According to HSE06 + spin-orbit coupling, the junction between Zn₀.₄₃₇₅Mg₀.₅₆₂₅Se₀.₄₃₇₅Te₀.₅₆₂₅ and ZnTe, pseudomorphic on ZnTe(001) has a ΔE_c (ZnTe relative to Zn₀.₄₃₇₅Mg₀.₅₆₂₅Se₀.₄₃₇₅Te₀.₅₆₂₅) of 0.298 eV, a ΔE_v (Zn₀.₄₃₇₅Mg₀.₅₆₂₅Se₀.₄₃₇₅Te₀.₅₆₂₅ relative to ZnTe) of -0.693 eV, a computed E_g(Zn₀.₄₃₇₅Mg₀.₅₆₂₅Se₀.₄₃₇₅Te₀.₅₆₂₅) of 2.384 eV and a computed E_g(ZnTe) of 1.989 eV. According to r²SCAN, FePt3Pd12 (P4/mmm) has a DOS near E_F (about ±0.4 eV) of 1.192 states/eV per atom, a spin polarisation of the electronic states near the Fermi level of -20.85 % and a largest local magnetic moment (spin contribution) of 3.501 Bohr magnetons. According to r²SCAN, Sc₂Nb₄Sn₃C₃ (C2/c) has a N(E_F) including spin-orbit coupling of 0.44 per eV per atom. According to r²SCAN, Ca6FeCrN6 (P-6) has a ρ of 3.20 g/cm3, a formation energy with respect to competing phases of 18 meV atom⁻¹ and a cohesive energy E_c of 4.53 eV per atom. According to r²SCAN+rVV10, Cd₂TcI₈ (C2/m) has a nearest-neighbour Cd–I distance of 2.71 Å and a nearest-neighbour Tc–I distance of 2.74 Å. According to r²SCAN+rVV10, LaAgMgSe₃ (P-1) has an E_f of -1.47 eV per atom. At the r²SCAN and HSE06 level, Ca₂Cu(PO₄)₂ (P-1) shows a highest polar LO phonon frequency of 1125 1/cm. At the r²SCAN+rVV10 level, hexagonal Bi₂Ge₂Te₅ (P-3m1) shows a Pugh ratio (K/G) of 1.45, a longitudinal sound velocity v_L of 3.08 km s⁻¹, a transverse elastic wave velocity v_t of 1.85 km s⁻¹, a mean sound speed of 2.04 km s⁻¹, a Debye temperature θ_D of 194 K and a minimum lattice thermal conductivity κ_min of 0.38 W/(m K). At the r²SCAN+rVV10 level, the (001) surface plane of uranyl selenite (UO₂(SeO₃)) (P2₁/m) (Se-terminated, with 2 O beneath) shows a surface relaxation Δz of the outer Se atoms (relative to the slab center, outward positive) of -0.03 Å. At the Pollmann-Büttner model on r²SCAN+rVV10, with the ions' screening level, portlandite (hydrated lime) shows a binding energy of the direct exciton including lattice screening of 0.3439 eV and a direct exciton radius including ionic screening of 4.1 Å. According to HSE06, Ce₂FeO₅ (Pnma) has a computed minimum direct energy gap of 0.34 eV. At the r²SCAN level, double perovskite Ca₃OsO₆ shows an energy above the ground-state hull of 0.0 meV atom⁻¹, a cohesive energy E_c of 5.65 eV per atom, a ρ of 5.30 g/cm3 and a heat of formation with spin-orbit effects included of -2.512 eV per atom. According to optB88-vdW, cerium tritelluride (CeTe₃) (Cmcm) has an E_f of -1.01 eV per atom. According to r²SCAN, NiRu3Ga4 (Pmmm) has a net spin moment of 0.00 μ_B/atom. At the r²SCAN level, Ti (Cmcm) shows a Re(ε) at 633 nm of -0.38 and an imaginary dielectric function ε_2(633 nm) of 28. At the r²SCAN+rVV10 level, MnSn₄Se₅ (I4) shows a net spin moment of 0.00 μ_B/atom. According to SCAN, Ti₄TaAg₃Al₂ (P4mm) (remark: doubtful: it includes the strain energy of another functional's geometry) has an E_f of -0.12 eV per atom. At the PET-OMat-S (machine-learned potential) level, Nb₂Ru₂GeSi (Pmc2₁) shows an E_f of -0.54 eV per atom. According to r²SCAN+rVV10, MnGeSe₃ (R-3) has a r.m.s. amplitude of thermal vibration of Mn along the c-axis at T = 298 K of 0.130 Å, a root-mean-square displacement of manganese perpendicular to the c axis at 298 K of 0.101 Å, a r.m.s. amplitude of thermal vibration of Ge along the c-axis at T = 298 K of 0.131 Å, a root-mean-square displacement of germanium perpendicular to the c axis at 298 K of 0.097 Å, a r.m.s. amplitude of thermal vibration of Se along the c-axis at T = 298 K of 0.130 Å and a root-mean-square displacement of selenium perpendicular to the c axis at 298 K of 0.108 Å. At the BEEF-vdW level, Rb₂KAt₃ (P-3m1) shows a computed energy gap of 3.12 eV. According to HSE06, La₂AcMnPO₃Se (P4/nmm) has a volume of 20.3 A^3/atom. According to HSE06, hexagonal vanadium diboride (uniaxial [0001] strain of +3%) has a volume of 7.8 A^3/atom. When unstrained VB2 (P6/mmm) is measured, the volume is 7.93 Å³/atom (295 K, diffraction). According to BEEF-vdW, Cd₅ZnTe₆ (P3m1) has a volume of 36.1 A^3/atom. At the r²SCAN+rVV10 level, the (110) surface plane of GeIrTe (P2₁3) shows a specific surface energy of 1.02 J/m2.